compound  space group  method  volume [Å^3/atom]  expt.
Cd5HgS3Te3  Cm  PBEsol  29.3  -
TaNb2Se5  Cc  r²SCAN+rVV10  20.5  -
V3Se  Pm-3n  r²SCAN  13.0  -
low-temperature tetragonal La2NiO4  -  r²SCAN+U  13.7  volume = 13.51 Å³/atom (diffraction)
La5Ir2Pt2  Cmce  r²SCAN  26.0  -
YAgCr2O8  I-4  r²SCAN  12.0  -
ordered Ge0.75Si0.25  P2_1/m  PBEsol  22.2  -
Zn2SnO3(CO3)  P2_1/m  r²SCAN+rVV10  11.1  -